DFT results

| crystal | symmetry | system | method | remark | result | measured |
|---|---|---|---|---|---|---|
| BiGaAu₂ | C2/m | - | r2SCAN meta-GGA | - | DOS at EF with SOC 0.40 per eV per atom | - |
| modified-fluorite RuO₂ | - | - | DFT (PBE) | - | C33 462 GPa; C44 160 GPa; C66 160 GPa | C44 144 GPa (Brillouin scattering) |
| ordered In₀.₂₅Al₀.₇₅P | Cm | neutral vacancy on the In sublattice (VIn), supercell of 48 atoms | PBEsol+SOC | doubtful: the moment doesn't fit the electron count, so bands are partly filled on this k-mesh | net spin magnetization integrated over the cell 1.748 μ_B; maximum spin magnetic moment on a single atom 0.257 μ_B; maximum absolute local orbital moment 0.001 μ_B | - |
| In₄Y₂La₅ | P2/m | - | r2SCAN meta-GGA | - | single-crystal elastic constant C46 6.4 GPa | - |
| Y₄SiTe₃ | P2/c | - | HSE06 hybrid DFT | - | computed electronic band gap Eg with SOC included 0.00 eV | - |
| Hf5CoZn4 | P4/mmm | - | r2SCAN meta-GGA | - | DOS at EF with SOC 0.61 per eV per atom; cohesion energy calculated with SO coupling 4.32 eV/atom | - |
| ZnMgBa₃ | Cmcm | - | r2SCAN meta-GGA | - | average QTAIM atomic volume of Ba 41.0 Å3; average QTAIM atomic volume of Mg 47.5 Å3; average QTAIM atomic volume of Zn 46.9 Å3 | - |
| GeCr2VSe6 | R3 | Ti substituting for Cr (site 2 of 2), 1 in 8 | HSE06 hybrid DFT | - | net spin magnetization integrated over the cell 26.2 μ_B; maximum spin magnetic moment on a single atom 3.135 μ_B | - |
| Sr4Cu2WMoO12 | P4/m | - | r2SCAN meta-GGA | - | single-crystal elastic constant C11 268 GPa; single-crystal elastic constant C12 87.4 GPa; single-crystal elastic constant C13 102 GPa; single-crystal elastic constant C33 172 GPa; single-crystal elastic constant C44 48.5 GPa; single-crystal elastic constant C66 76.5 GPa | - |
| HfPdBi₂Se₆ | C2/m | - | r2SCAN+rVV10 | - | net magnetization 0.0 Bohr magnetons per atom | - |
| hulsite (Fe₃O₅B) | - | (0 0 1) surface, terminated by 2 O over Fe, from the bulk band edges | r2SCAN+U | - | surface electron affinity 4.9 eV | - |
| (10-11)-oriented Ti₃AlN₂ surface | P6₃/mmc | - | r2SCAN meta-GGA | - | surface energy γ 2.0 J m-2 | - |
| GaNi₂Ti₂Sb | I-42d | substitutional N on the Sb site (NSb), under the most favorable growth conditions for the defect | r2SCAN with HSE06 band edges | further charges may be stable | formation energy for EF in the middle of the band gap 6.09 eV | - |
| MoSeS | P-3m1 | substitutional Ni on the Mo site (NiMo), under the most favorable growth conditions for the defect | r2SCAN+rVV10 with HSE06 band edges | further charges may be stable | formation energy for EF in the middle of the band gap 2.56 eV | - |
| PtIrCrV | Pmmm | - | r2SCAN meta-GGA | - | absolute value of eQV_zz/h at the chromium nucleus 2.07 MHz; highest ν_NQR(Cr) 1.17 MHz | - |
| YCdSnSbO7 | Imma | wavelength: 248, thickness: 2000, diameter: 50, bias: 3, gap: G0W0, bands: semilocal | G₀W₀@r2SCAN, with r2SCAN's spin-orbit correction | - | computed bandgap of the photodiode absorber 4.28 eV | - |
| Cu₃KSe₂ | C2/m | p-type conduction | HSE06 + spin-orbit coupling | - | absolute Seebeck coefficient S(T = 900 K) at doping level N = 1e+18 cm⁻³ 635 uV/K; absolute Seebeck coefficient S(T = 900 K) at doping level N = 1e+19 cm⁻³ 483 uV/K; absolute Seebeck coefficient S(T = 900 K) at doping level N = 1e+20 cm⁻³ 287 uV/K; absolute Seebeck coefficient S(T = 900 K) at doping level N = 1e+21 cm⁻³ 117 uV/K | - |
| Ce₃Rb₂O₆ | C2/m | - | r2SCAN+U | - | volume per atom 21 Å³/atom | - |
| CsPrS₂O₈ | Pnna | - | r2SCAN meta-GGA | - | √⟨u²⟩ per Cartesian component for Cs at 0 K 0.048 Å; √⟨u²⟩ per Cartesian component for Pr at 0 K 0.038 Å; √⟨u²⟩ per Cartesian component for S at 0 K 0.044 Å; √⟨u²⟩ per Cartesian component for O at 0 K 0.064 Å | - |
| S | P2₁/c | pressure: 4 GPa | HSE06+D3(BJ) | - | computed direct gap Eg,dir 3.128 eV | - |
| Lu₅LaN₆ | C2/m | - | DFT (PBEsol) | - | volume per atom 14 Å³/atom | - |
| SnAg₃F₇ | Cm | pressure: 2 GPa | DFT (PBEsol) | doubtful | ε∞ (isotropic average) 3.634; orientationally averaged refractive index in the long-wavelength limit 1.906 | - |
| ThAm2O6 | P-3m1 | - | r2SCAN meta-GGA | - | electric field gradient Vzz at Th 8.04 ×10²¹ V/m²; EFG asymmetry parameter η at the Th site 0.00; absolute value of eQV_zz/h at the thorium nucleus 604 MHz; highest ν_NQR(Th) 181 MHz | - |
| AlPt₃Ni | Cmcm | - | r2SCAN meta-GGA | - | single-crystal elastic constant C11 318 GPa; single-crystal elastic constant C12 188 GPa; single-crystal elastic constant C13 193 GPa; single-crystal elastic constant C22 289 GPa; single-crystal elastic constant C23 191 GPa; single-crystal elastic constant C33 317 GPa | - |